Compound  Symmetry  System  Theory  Result  measured
Zn2Au  Fm-3m, No. 225  -  PBE+D3  E_f -0.15 eV per atom  -
AuK2OI  Pmma, No. 51  -  r²SCAN  calculated density 5.22 g/cm^3; energy relative to competing phases 53 meV/atom; energy of cohesion 3.05 eV per atom  -
rock-salt calcium sulphide  Fm-3m, No. 225  -  GGA-PBE  V/N 23.3 Å^3/atom  volume 23.03 Å³/atom (diffraction)
calcium cyanamide (CaCN2)  R-3m, No. 166  (0001) plane strained biaxially by +0.8%  GGA-PBEsol  V/N 14.4 Å^3/atom  unstrained CaCN2 (R-3m): volume 14.54 Å³/atom (diffraction)
CdBa2As2  Cmc21, No. 36  temperature: 300  Boltzmann equation in PET-MAD, on a structure that the potential relaxed and DFT didn't  proportion of lattice thermal conductivity due to interband phonon tunnelling at room temperature (Boltzmann transport, machine-learned interatomic potential) 10 %; 4ph share of the total scattering rate of heat-carrying phonons at room temperature (phonon BTE with an ML potential) 7 %; cutoff MFP giving half of the total lattice thermal conductivity at room temperature by the BTE with a machine-learned force field 21.7 nm  -
α-NaFeO2  R-3m  -  r2SCAN+U  site magnetic moment (max.) 4.03 Bohr magnetons; magnetization 0.00 T; energy advantage of parallel spin alignment over the best alternative arrangement -1.2 meV per magnetic atom  saturation moment per atom 1.25 μB (in a saturating field, pulsed-field magnetization to 25 T); NaFeO2 (β, Pna21): ordered moment 4.2 μB (for Fe, 290 K)
4Hb-tantalum diselenide  -  -  r²SCAN  calculated density 8.12 g/cm^3; energy relative to competing phases 17 meV/atom; energy of cohesion 5.26 eV per atom; total DOS at the Fermi energy 0.54 per eV per atom  TaSe2 (α): density 8.6 g/cm³
SrPbTe2O6  Pm, No. 6  -  HSE  calculated smallest direct gap 2.83 eV  -